Pd₃US₄ (Pm-3n)
functional: DFT-r2SCAN
largest atomic moment: 2.38 μB
magnetisation: 0.19 T
size of the spin polarisation at Fermi level: 14 %
lead of parallel spins over the best other order: 20 meV per magnetic atom

LiMg₂H₅ (Cmcm)
functional: DFT-r2SCAN
formation energy: -0.29 eV/atom

GaAl2N3 (I-4m2)
functional: PET-OMat-S (machine-learned potential)
volume: 11.0 Å³/atom

Cs5NaSe3 (Amm2)
functional: r²SCAN+rVV10
density: 4.39 g/cm³
energy above competing phases: 23 meV/atom
cohesive energy: 2.76 eV/atom

KBa₂In₃Br₈ (P1)
functional: r²SCAN+rVV10
density: 4.59 g/cm³
cohesive energy: 3.46 eV/atom

alpha-PbO2-type magnesium hydride
functional: DFT-r2SCAN
volume: 9.9 Å³/atom
expt.: MgH2 (P42/mnm): volume = 10.27 Å³/atom (diffraction)

NaB3O5 (P1)
functional: DFT-r2SCAN
formation energy: -2.50 eV/atom
expt.: NaB3O5 (monoclinic, P21/c): formation enthalpy = -2299.1 kJ/mol (298 K)

Nb₅N₇ (C2/m)
functional: DFT-r2SCAN
density: 6.74 g/cm³
energy above competing phases: 55 meV/atom
cohesive energy: 6.60 eV/atom
states at Fermi level: 0.18 per eV per atom